DFT results

Ho2Te4O11 [C2/c]
functional: DFT (r2SCAN)
average phonon frequency of the Ho atoms: 132 cm-1
average phonon frequency of the Te atoms: 186 cm-1
average phonon frequency of the O atoms: 417 cm-1

orthorhombic calcium titanate, conduction-band electrons
functional: r2SCAN + SOC
thermoelectric power at 600 K and a carrier density of 1e+18 cm⁻³: -737 uV/K
thermoelectric power at 600 K and a carrier density of 1e+19 cm⁻³: -539 uV/K
thermoelectric power at 600 K and a carrier density of 1e+20 cm⁻³: -343 uV/K
thermoelectric power at 600 K and a carrier density of 1e+21 cm⁻³: -158 uV/K

tin vanadium oxide (SnVO4) [Cmmm], (010) surface plane, O-terminated, with SnVO2 beneath, from the bulk band edges
functional: r2SCAN+U
surface electron affinity χ: 5.17 eV

intermetallic SrCa2LaRh [P4/mmm], at the lattice parameters of SrCa2LaNi
functional: hybrid DFT (HSE06)
DOS near EF (about ±0.2 eV): 0.752 states/eV per atom

beryllium tin antimonide (BeSnSb2) [I-42d], (001) surface plane, terminated by a half-occupied layer of Sb, with BeSn beneath, from the bulk band edges
functional: r2SCAN+rVV10
surface electron affinity χ: 4.58 eV

sodium indium telluride (NaInTe2) [Ibam]
functional: hybrid DFT (HSE06)
formation energy per atom: -0.71 eV atom⁻¹

cubic TaN(100)/monoclinic In2Si2O7(010) contact, fit 2
functional: r2SCAN+rVV10 with HSE06 band edges
remark: this method failed a lab check: a barrier's change between two metals on one substrate
barrier height ΦBn: 0.644 eV
barrier height ΦBp: 4.13 eV

zinc indium telluride (Zn3In2Te6) [R3], evaluated at temperature T = 300 K
functional: r2SCAN+rVV10
lattice thermal conductivity along the a axis: 3.4 W m-1 K-1
lattice thermal conductivity along the b axis: 3.4 W m-1 K-1
κL,c: 3.2 W m-1 K-1

silver copper fluoride (Ag6Cu3F14) [P3]
functional: DFT (r2SCAN)
hull distance: 126 meV atom⁻¹
E_coh: 3.16 eV atom⁻¹
density ρ: 5.78 g/cm³

C12H14N4O3 [P-1]
functional: r2SCAN+rVV10
2p orbital population per C atom (occupied states): 2.8
DOS-weighted average of E − E_VBM over occupied C 2p states: -4.43 eV
1s orbital population per H atom (occupied states): 0.7
DOS-weighted average of E − E_VBM over occupied H 1s states: -4.81 eV
2p orbital population per O atom (occupied states): 4.4
DOS-weighted average of E − E_VBM over occupied O 2p states: -3.93 eV

BrCl2Ir [C2/m]
functional: r2SCAN+rVV10
hull distance: 2 meV atom⁻¹
E_coh: 3.56 eV atom⁻¹
density ρ: 6.08 g/cm³
SOC-corrected formation energy: -0.646 eV atom⁻¹

Li4Sr2CaGe2N6 [Cm], site: Sr
functional: an estimate of Ce³⁺'s light (PBEsol ΔSCF and a learned potential's force constants)
estimated Stokes shift of the Ce³⁺ emission: 0.22 eV
estimated spectral width of each of the two luminescence bands of trivalent cerium at room temperature: 196 meV